- trigonal AlBaSiH in #156, p-type transport: r2SCAN + spin-orbit coupling (remark: The undoped crystal's own electrons and holes change the coefficient by 10 μV/K or more up to 10¹⁹ per cm³ at 900 K, and the second set's often at heavier doping and lower temperature too. Those values hang on the gap, and on giving electrons and holes the same relaxation time. r2SCAN usually makes a gap too narrow. HSE06 gives these bands a gap of 1.18 eV) Seebeck coefficient at 300 K and a carrier concentration of 1e+18 cm⁻³ 511 μV K⁻¹, Seebeck coefficient at 300 K and a carrier concentration of 1e+19 cm⁻³ 316 μV K⁻¹, Seebeck coefficient at 300 K and a carrier concentration of 1e+20 cm⁻³ 144 μV K⁻¹, Seebeck coefficient at 300 K and a carrier concentration of 1e+21 cm⁻³ 67 μV K⁻¹
- orthorhombic Zr2Mg3Sc2 in #65: DFT (r2SCAN) unscreened Drude plasma frequency ħω_p 3.12 eV, minimum unscreened ħω_p over polarizations 2.26 eV, lowest-energy plasmon 13.34 eV, −ε′/ε″ (633 nm) 0.51, solar-weighted absorptance of an optically thick sample 32 %, visible light transmittance of a 10 nm film 18 %
- cubic Al6Sr4O12S in #217: an estimate of Ce³⁺'s light (PBEsol ΔSCF and a learned potential's force constants, scaled to measurement) estimated Eem (Ce³⁺, 5d→4f) 3.79 eV
- cubic InNiCoHf in #216, Pd_Ni, 1-in-8 replacement: DFT (PBEsol) density of states within about 0.4 eV of the Fermi energy 0.800 states/eV per atom, spin polarization near EF -5.95 %, total spin moment ms of the cell 2.828 μ_B, maximum local spin moment 0.429 μ_B